Simulation summary

| formula | space group | system | theory | remark | result | observed |
|---|---|---|---|---|---|---|
| Ba3Cl2O5Yb2 | I4/mmm, tetragonal | - | r2SCAN meta-GGA | - | magnetic moment 0.00 μB/atom | - |
| Ti2SnPtS8 | P2/m | -0.5% biaxial strain in the (001) plane | rev-vdW-DF2 | - | volume 19.9 Å³/atom | - |
| Rb2Te5 (rubidium telluride) | C2/m, monoclinic | - | MS1 | - | volume 40.7 Å³/atom | - |
| ordered Cd0.75Zn0.25O | P-43m, cubic | - | HSE06 + SOC | - | undoped Seebeck coefficient with scattering by density of states (900 K) -625 μV/K | - |
| ZrNi2P2 (zirconium nickel phosphide) | I4/mmm, tetragonal | - | r2SCAN meta-GGA | - | percent change of axes for 1 percent of volume (a) 0.34; percent change of axes for 1 percent of volume (c) 0.31 | - |
| amorphous Ta58Pb42 oxide | - | - | r2SCAN+rVV10 | a learned potential made the glass | density 8.109 g/cm³; Young's modulus 52.932 GPa; mean coordination of the cations 5.700; mean bond length 2.206 Å; formation energy -2.554 eV/atom | - |
| CoNi4Rh2Ir intermetallic | P2/m, monoclinic | - | r2SCAN meta-GGA | - | elastic constant (C46) 35.3 GPa | - |
| Rb3WH7 | Fmm2 | - | r2SCAN meta-GGA | - | hole mass (along b) 11 m_e; hole mass (along a) 11 m_e | - |
| BeS2Te2Zn3 | C2, monoclinic | - | GGA-PBEsol | - | hole mass (harmonic mean over directions) 0.330 m_e; shear modulus (Hill average) 33.09 GPa; Young's modulus (Hill average) 84.93 GPa; highest zone-centre vibration of the computed cell 522.1 cm⁻¹; energy of mixing from BeZn3Te4 and BeZn3S4 in the I-42m structure 38.23 meV/atom; Poisson's ratio (Hill average) 0.283 | - |
| BiO8P2Rb3 | P-3m1, trigonal | - | r2SCAN meta-GGA | - | electron density of states mass 0.66 m_e; effective density of conduction states at 300 K 1.4e+19 per cm³; distance to the next conduction band 0.66 eV; hole mass 2.0 m_e; hole density of states mass 2.9 m_e; effective density of valence states at 300 K 1.2e+20 per cm³ | - |
| LiSrN | P42/mmc | - | r2SCAN meta-GGA | - | shear modulus 29.5 GPa; Young's modulus 75.7 GPa; Poisson ratio 0.28; density 3.34 g/cm³; hydrostatic bulk modulus 58.2 GPa; universal anisotropy index 0.57 | - |
| TaRhB3 (tantalum rhodium boride) | Cmcm, orthorhombic | - | r2SCAN meta-GGA | - | absorption of a small sphere in water (400 to 700 nm) 12 μm²/μm³; absorption of a small sphere in water (700 to 1350 nm) 4.5 μm²/μm³ | - |
| Ge2O7V2 | C2/c, monoclinic | - | r2SCAN+U | - | mean Bader charge (Ge) 2.52 e; mean Bader charge (V) 1.97 e; mean Bader charge (O) -1.28 e | - |
| RbNiUS4 (rubidium nickel uranium sulfide) | P21/m, monoclinic | - | r2SCAN meta-GGA | - | states at the Fermi level per eV per atom of its element (Ni 3d) 0.26; states at the Fermi level per eV per atom of its element (U 6d) 0.037; states at the Fermi level per eV per atom of its element (U 5f) 0.89; states at the Fermi level per eV per atom of its element (S 3p) 0.084 | - |
| YAl2Ge2 (yttrium aluminum germanide) | P-3m1, trigonal | neutral missing Ge atom, in the germanium-rich limit | r2SCAN meta-GGA | - | formation energy 1.24 eV | - |
| NiSi2 on Si(111), with segregated La | - | - | r2SCAN with HSE06 band edges | this method failed its lab check | electron barrier 0.71 eV; hole barrier 0.41 eV | - |
| LaMg3P3 (lanthanum magnesium phosphide) | P63/mmc, hexagonal | - | r2SCAN shifted to the HSE06 gap | - | refractive index at 589 nm (across c) 3.45; refractive index at 589 nm (along c) 3.60 | - |
| uranium monoarsenide | P63/mmc, hexagonal | - | HSE06 hybrid DFT | - | magnetic moment 1.50 μB/atom | - |
| BeMgSn2Sb4 (beryllium magnesium tin antimonide) | I-42m, tetragonal | - | r2SCAN meta-GGA | - | lowest optical phonon at the zone centre (negative if imaginary) 54.65 cm⁻¹ | - |
| Li2BeF4 | R-3 | - | r2SCAN meta-GGA | - | electronic permittivity 1.77; ionic permittivity 2.21; refractive index 1.33; birefringence 0.005; reflectance below the gap 0.020; electronic polarisability 3.65 Å³ per formula unit | refractive index = 1.3 (rhombohedral), size of the birefringence = 0.006 (rhombohedral) |
| TaPd intermetallic | P4/nmm, tetragonal | - | r2SCAN meta-GGA | - | thermal expansion at 300 K (a) 6.0 ppm/K; thermal expansion at 300 K (b) 6.0 ppm/K; thermal expansion at 300 K (c) 9.7 ppm/K | - |
| P2S4Se | C2, monoclinic | - | r2SCAN meta-GGA | - | formation energy -0.15 eV/atom | - |
| CaHgAs | C2/m | - | HISS | - | theoretical band gap 0.79 eV | - |
| amorphous Si18.8Sr15.7Ta4.7O52.3N8.5 | - | - | r2SCAN meta-GGA | a learned potential made the glass | formation energy -2.830 eV/atom | - |
| NaNpO7P2 | C2, monoclinic | - | HSE06 hybrid DFT | - | theoretical least direct gap 3.29 eV | - |
| BaO3Sb | Fm-3m, cubic | - | HSE06 hybrid DFT | - | theoretical least direct gap 2.70 eV | smallest direct gap = 2.54 eV (breathing-distorted cubic perovskite, powder, 300 K, diffuse reflectance spectroscopy) |
| Cs2CdSn3Se8 (cesium cadmium tin selenide) | P212121, orthorhombic | missing Cd atom | HSE06 hybrid DFT | further charges may be stable | transition level above valence band (+2/0) 0.51 eV; transition level below conduction band (+2/0) 1.51 eV; transition level above valence band (0/-2) 1.73 eV; transition level below conduction band (0/-2) 0.29 eV | - |
| amorphous WO3 | - | P on W's site | HSE06 hybrid DFT | this method failed its lab check; a learned potential made the glass; the carrier often lies away from the defect | standard deviation over sites of the transition level above valence band (-1/-2) 0.21 eV | - |
| Ca2RhAuN (calcium rhodium gold nitride) | P4/mmm, tetragonal | - | r2SCAN meta-GGA | - | elastic constant (C11) 134 GPa; elastic constant (C12) 30.8 GPa; elastic constant (C13) 49.5 GPa; elastic constant (C33) 344 GPa; elastic constant (C44) 31.6 GPa; elastic constant (C66) 32.6 GPa | - |
| In5Pb3 intermetallic | P4/mmm, tetragonal | - | r2SCAN meta-GGA | - | electrons per atom (filled shells, In 5s) 1.3; band centre from the Fermi level (filled shells, In 5s) -4.48 eV; electrons per atom (filled shells, In 5p) 1.7; band centre from the Fermi level (filled shells, In 5p) -3.61 eV; electrons per atom (filled shells, Pb 6s) 1.8; band centre from the Fermi level (filled shells, Pb 6s) -8.16 eV | - |
| Br2ClMo | Pmmn, orthorhombic | - | r2SCAN+U+rVV10 | - | quadrupole coupling size (Cl) 25.5 MHz; highest NQR line (Cl) 12.7 MHz | - |
| BaCl2 | P-62m | at 300 K | r2SCAN+rVV10 | - | lattice thermal conductivity 0.83 W/(m K); isotopically pure lattice thermal conductivity 0.84 W/(m K); lattice thermal conductivity in 100 nm grains 0.70 W/(m K); lattice thermal diffusivity 0.60 mm²/s; isochoric heat capacity 1.39 MJ/(m³ K); heat capacity weighted anharmonic linewidth percent of frequency 5.4 | - |